According to HSE06, K3GaAs2 [Ibam, #72] has a calculated lowest direct bandgap of 1.28 eV.
According to PET-OMat-S (machine-learned potential), HfZr2N3 [P-3m1] has an incompressibility of 240 GPa.
According to PET-OMAD-S (machine-learned potential), Ru3Ir [Pm-3m] has a mean atomic volume of 13.5 Å3/atom.
At the PBE+SOC level, AlSb [F-43m] (+1% biaxial strain in the (001) plane) shows a ΔE vs. the undeformed cell of 1.440 meV per atom and a mean biaxial stress (tension positive) of 0.761 GPa.
At the r²SCAN+rVV10 level, Cu3SeS5 [P2_1/c, #14] shows a formation energy of -0.19 eV/atom.
According to PET-OMAD-S (machine-learned potential), zinc-blende GaAs [F-43m] (at 6 GPa) has a polycrystalline shear modulus in the Voigt-Reuss-Hill approximation of 38.79 GPa, a Hill Young's modulus EH of 102.1 GPa, a second-order elastic constant C11 of 124.8 GPa, a second-order elastic constant C12 of 76.09 GPa, a second-order elastic constant C44 of 53.03 GPa and a ν (Hill average) of 0.316. Measurements on GaAs (F-43m) at ambient pressure find a shear modulus of 48.7 GPa, a Young's modulus of 119 GPa (single crystal), a C11 of 118.8 GPa (single crystal, 298 K, adiabatic) and a C44 of 59.44 GPa (single crystal, 300 K). Measurements on GaAs (cubic, F-43m) at ambient pressure find a C12 of 53.8 GPa (single crystal). Measurements on GaAs (sphalerite, F-43m) at ambient pressure find a Poisson's ratio of 0.29.
According to r²SCAN, ZrAlSb [P4/nmm, #129] has a formation energy of -0.45 eV/atom.
At the PBEsol level, HgZnS2 [R3m, #160] shows a calculated Eg (direct) of 0.354 eV.
According to MS2, cubic ZnTe (under 1.5 GPa) has a mean atomic volume of 27.1 Å3/atom. In the lab, ZnTe (F-43m) at ambient pressure shows a volume of 28.22 Å³/atom (diffraction).
According to PBEsol with the coupling to phonons, TlPb3 [Pm-3m, #221] has an electronic specific heat coefficient γ of 9.75 mJ/(mol K²).
At the r²SCAN level, RhP2 [Pnnm, #58] shows a magnetization M of 0.00 Bohr magnetons per atom.
According to r²SCAN, rhombohedral GeTe (+2% (0001) biaxial strain, out-of-plane dimension fixed) has a hole eff. mass (directional harmonic avg.) of 0.244 m₀, a ΔE vs. the undeformed cell of 7.141 meV per atom and a mean biaxial stress (tension positive) of 2.087 GPa. Experiment gives GeTe (R3m) a hole mass of 0.3 m_e (2e+20 carriers per cm³, density-of-states).
According to PBEsol, SrPb3Te4 [Pm-3m, #221] (remark: doubtful) has an orientationally averaged electronic relative permittivity εr,∞ of 21.83 and a mean long-wavelength refractive index of 4.673.
At the LDA level, face-centered cubic Pt (under 5 GPa) shows a mean atomic volume of 14.5 Å3/atom. In the lab, Pt (Fm-3m) at ambient pressure shows a volume of 15.09 Å³/atom (diffraction).
At the HSE06 level, Rb2KAlP2 [Ibam, #72] shows a calculated energy band gap of 1.64 eV.
At the LDA level, Zn2SSe [P3m1, #156] shows a calculated Eg (direct) of 1.485 eV.
At the HSE06 level, CsCuSe [Cmce] shows a calculated lowest direct bandgap of 1.76 eV.
At the r²SCAN level, Rb2PtH6 [Fm-3m, #225] shows a density of 4.02 g/cc, an energy relative to competing phases of -101 meV per atom and a cohesive energy of 2.83 eV/atom.
At the GW (G₀W₀@PBE) level, Li2ClF [P4/mmm] shows a calculated energy band gap of 9.73 eV.
According to r²SCAN+rVV10, TlCuI2 [I4/mcm] has a lowest optic-mode frequency ω_opt,min of 20 cm^-1, a highest phonon frequency at Γ with the non-analytical term correction of 161 cm^-1 and a frequency of Cu vibrating in phase with its periodic images of 99 cm^-1.
At the r²SCAN level, TaNbAl6 [Cmmm, #65] shows a formation energy of -0.43 eV/atom.
According to PBE+D4, magnesite (MgCO3) ((0001) biaxial strain, ε = +1%) has a mean atomic volume of 9.8 Å3/atom. In the lab, unstrained MgCO3 (R-3c) shows a volume of 9.31 Å³/atom (diffraction).
According to PBE+D3(BJ), an atomically thin sheet of SnTe2 (bilayer, 180° twist, Te on top of Sn) has a binding energy per unit area between the two layers of 0.482 J/m^2.
According to PBEsol+D3(BJ), parascandolaite (KMgF3) has an electron effective mass m* of 0.51 m₀.
According to r²SCAN, Bi2Cd6O9 [P2, #3] has a magnetization M of 0.00 Bohr magnetons per atom.
According to PBEsol, AlNbC2 [R-3m] has a mean density of states in a window of roughly ±0.2 eV centred on EF of 0.187 states/eV per atom, a mean carrier speed at the Fermi energy of 6.794 10⁵ m/s, a polycrystalline shear modulus in the Voigt-Reuss-Hill approximation of 139.3 GPa, a Hill Young's modulus EH of 353.0 GPa, a second-order elastic constant C11 of 518.7 GPa and a second-order elastic constant C12 of 132.1 GPa.
At the PBE level, ζ-Ta4C3 [R-3m, #166] shows a formation energy of -0.63 eV/atom.
At the HSE06 with spin-orbit coupling level, CaCd2Sb2 [P-3m1] shows a calculated energy band gap of 0.56 eV.
At the SevenNet-0 (machine-learned potential) level, SrCaSn2O6 [P4/mmm, #123] shows a polycrystalline shear modulus in the Voigt-Reuss-Hill approximation of 78.59 GPa, a Hill Young's modulus EH of 199.2 GPa, a second-order elastic constant C11 of 271.9 GPa, a second-order elastic constant C12 of 80.42 GPa, a second-order elastic constant C13 of 77.04 GPa and a second-order elastic constant C33 of 273.2 GPa.
At the r²SCAN level, Mn2Cu4GaAl [P4/mmm, #123] shows a magnetization M of 0.96 Bohr magnetons per atom.
According to r²SCAN+rVV10, LuAuSe2 [P2_1/c, #14] has a magnetization M of 0.00 Bohr magnetons per atom.
At the r²SCAN, for the best-conducting or the mean polarisation level, Mg5Ga3 [P-31m, #162] shows a first plasmon energy Ep (best-conducting or mean polarisation) of 12.52 eV.